DFT results

CuAgAl$_{2}$S$_{2}$Te$_{2}$ [C2, monoclinic], P1 order with 50% unlike pairs
functional: OFR2
remark: doubtful: it includes the strain energy of another functional's geometry
E − E(P1 order, 67% unlike pairs): 21.00 meV atom⁻¹

RhPd$_{2}$Be$_{3}$ [P$\bar{3}$m1, trigonal]
functional: r2SCAN
net spin moment: 0.00 μB/atom

CaCo$_{4}$P$_{2}$ [P4$_{2}$/mnm, tetragonal]
functional: r2SCAN
number of electrons in occupied 3d states per Co atom: 7.9
band center ε_3d − E$_{F}$ of occupied Co states: -2.00 eV
number of electrons in occupied 3p states per P atom: 4.0
band center ε_3p − E$_{F}$ of occupied P states: -4.56 eV

Nb$_{3}$Cr$_{3}$C [Fd$\bar{3}$m, cubic], at 300 K
functional: r2SCAN
frequency at which the normalised accumulated lattice thermal conductivity reaches 50%: 82 cm-1
frequency at which the normalised accumulated lattice thermal conductivity reaches 90%: 167 cm-1

C$_{40}$H$_{20}$F$_{8}$N$_{4}$O$_{8}$ [P$\bar{1}$, triclinic]
functional: r²SCAN+rVV10
distance between nearest carbon atoms: 1.36 Å

RbZn4(BO3)3 [P2/c], holes
functional: HSE06 + SOC
Seebeck coefficient α for a doping density of 1e+18/cm³ at 300 K: 737 μV K⁻¹
Seebeck coefficient α for a doping density of 1e+19/cm³ at 300 K: 539 μV K⁻¹
Seebeck coefficient α for a doping density of 1e+20/cm³ at 300 K: 340 μV K⁻¹
Seebeck coefficient α for a doping density of 1e+21/cm³ at 300 K: 141 μV K⁻¹

PdCrO$_{4}$ [Cmmm, orthorhombic], at 300 K
functional: r2SCAN
κ$_{lat}$: 39 W/(m K)
isotope-pure lattice thermal conductivity (LTC): 40 W/(m K)
lattice contribution to the thermal conductivity with 100 nm grains: 23 W/(m K)
thermal diffusivity α (lattice only): 13 mm²/s
C$_{V}$: 2.98 MJ/(m³ K)
specific-heat-weighted anharmonic phonon linewidth in percent of frequency: 0.85

Sc3Ga5O12 [Ia-3d]
functional: r²SCANh
net spin moment: 0.00 μB/atom

ZrGeO4 [I41/a]
functional: HSE06
V/N: 10.4 Å3/atom
lab value: volume = 10.41 Å³/atom (diffraction)

a-SiSe (atomic ratio Si:Se = 6:94)
functional: r²SCAN+rVV10
remark: a learned potential made the glass
average Born dynamical charge of selenium: -0.15 e
average Born dynamical charge of silicon: 2.41 e

SrCoP$_{2}$O$_{7}$ [P2$_{1}$/c, monoclinic]
functional: r²SCAN+U
Néel transition temperature: 2.1 K
mean-field ordering temperature: 3.4 K
Weiss temperature: -3.0 K
magnon energy bandwidth: 0.62 meV
speed of the fastest magnons: 0.30 km/s
velocity of the slowest spin waves: 0.16 km/s

CuBe2CoO4 [R-3m]
functional: r²SCAN+U
V/N: 8.3 Å3/atom

Ga8SbAs7 [F-43m], at 600 K
functional: r2SCAN
κ$_{lat}$: 13 W/(m K)
isotope-pure lattice thermal conductivity (LTC): 13 W/(m K)
lattice contribution to the thermal conductivity with 100 nm grains: 6.6 W/(m K)
thermal diffusivity α (lattice only): 7.3 mm²/s
C$_{V}$: 1.73 MJ/(m³ K)
specific-heat-weighted anharmonic phonon linewidth in percent of frequency: 1.2

Na$_{2}$ZnCl$_{4}$ [Cmmm, orthorhombic]
functional: GW (G0W0@HSE06)
calculated direct band gap: 7.373 eV

Ir2ZnIn4 [R-3m]
functional: r2SCAN
EFG tensor eigenvalue V$_{zz}$ for Zn: -14.3 ×10²¹ V/m²
Zn-site field-gradient asymmetry parameter: 0.00
abs(C$_{Q}$) for Zn: 42.3 MHz
highest zero-field quadrupole resonance frequency of the Zn nuclei: 12.7 MHz

ordered Hf$_{0.5}$Zr$_{1.5}$Ge [Fmm2, orthorhombic]
functional: r2SCAN
EFG tensor eigenvalue V$_{zz}$ for Hf: -4.21 ×10²¹ V/m²
Hf-site field-gradient asymmetry parameter: 0.54
abs(C$_{Q}$) for Hf: 343 MHz
highest zero-field quadrupole resonance frequency of the Hf nuclei: 71.2 MHz
EFG tensor eigenvalue V$_{zz}$ for Ge: 13.4 ×10²¹ V/m²
Ge-site field-gradient asymmetry parameter: 0.02

Ta$_{3}$Nb$_{2}$WC$_{6}$ [P3m1, trigonal]
functional: SCAN+rVV10
density of states within about 0.4 eV of the Fermi energy: 0.356 states/eV per atom

TaNb$_{2}$N$_{3}$ [R32, rhombohedral]
functional: PET-OMAD-S (machine-learned potential)
modulus of rigidity (Hill average): 192.9 GPa
Young's modulus E in the Hill approximation: 477.2 GPa
stiffness matrix element C11: 528.0 GPa
stiffness matrix element C12: 177.4 GPa
stiffness matrix element C13: 157.9 GPa
stiffness matrix element C33: 694.2 GPa

diamond-cubic Ge [Fd$\bar{3}$m, cubic]
functional: revPBE+D3
remark: the same as without the splitting, since it has no polar mode
highest Γ phonon frequency (with NAC): 292 cm-1
lab value: zone-centre LO phonon = 301 cm⁻¹ (diamond, 298 K)

ordered Ba$_{0.5}$Sr$_{0.5}$BiBS$_{4}$ [Cm, monoclinic]
functional: MN12-L
calculated band-gap energy: 2.43 eV

C$_{8}$H$_{7}$Cl$_{4}$N$_{2}$O$_{2}$ [P2$_{1}$/m, monoclinic]
functional: r²SCAN+rVV10
formation energy from the elements: -0.28 eV per atom

IBrCl$_{2}$ [P$\bar{1}$, triclinic]
functional: r²SCAN+rVV10
formation energy relative to the convex hull: 1 meV atom⁻¹
atomisation energy per atom: 1.64 eV per atom
mass per unit volume: 3.70 g/cc
heat of formation with spin-orbit effects included: -0.253 eV per atom

NaGaOS [Pmc2$_{1}$, orthorhombic]
functional: r2SCAN
V/N: 18.2 Å3/atom

BaCd2P2 [P-3m1], +1.5% biaxial strain in the (11-20) plane
functional: PBEsol
calculated band-gap energy: 0.61 eV
lab value: unstrained BaCd2P2 (P-3m1): band gap = 1.46 eV (powder, photoluminescence)